Computed values

Sc3PtC4 in Immm; DFT-r2SCAN; orbital-resolved DOS at E<sub>F</sub> for Sc 3d (eV⁻¹ per Sc atom): 0.25; orbital-resolved DOS at E<sub>F</sub> for Pt 5d (eV⁻¹ per Pt atom): 0.15; orbital-resolved DOS at E<sub>F</sub> for C 2p (eV⁻¹ per C atom): 0.092
C26H10F2N4S2 in P-1, at 3 GPa; HSE06+D3; first-shell H bond distance (max.): 1.081 Å; relative volume change: -14.40 %
ordered Ba<sub>0.75</sub>Sr<sub>0.25</sub>F<sub>2</sub> in I4/mmm, #139; DFT-r2SCAN; Ba-projected mean phonon frequency: 111 cm-1; Sr-projected mean phonon frequency: 136 cm-1; F-projected mean phonon frequency: 225 cm-1
TaZrSe<sub>4</sub> in C2/m, #12; r2SCAN+rVV10; DOS at the Fermi level: 0.35 per eV per atom
beta-InSe, -1% biaxial strain in the (0001) plane; r2SCAN+D3(BJ); unit-cell parameter a: 3.981 Å; c: 17.07 Å; theoretical density: 5.494 g/cm^3; average distance from each atom to its closest neighbor: 2.635 Å; shortest In–neighbor distance in the first coordination shell: 2.635 Å; first-shell In bond distance (max.): 2.784 Å; vs experiment: unstrained InSe (P63/mmc): a = 4, c = 16.62 Å (powder, X-ray diffraction); unstrained InSe (hexagonal, P63/mmc): density 5.55 g/cm³
PrRu2Ge2 in No. 139; DFT-r2SCAN (remark: 4f levels left out); calculated electronic band gap: 0.00 eV
AuNb<sub>3</sub> in Pm-3n, #223, Zr<sub>Au</sub> defect, 12.5% Zr; MGGAC; density of states within about 0.4 eV of the Fermi energy: 1.093 states/eV per atom
In3SnO6 in R-3; DFT-PBEsol; line resistivity at 8 nm linewidth and 300 K (square cross-section): 54.6 μΩ·cm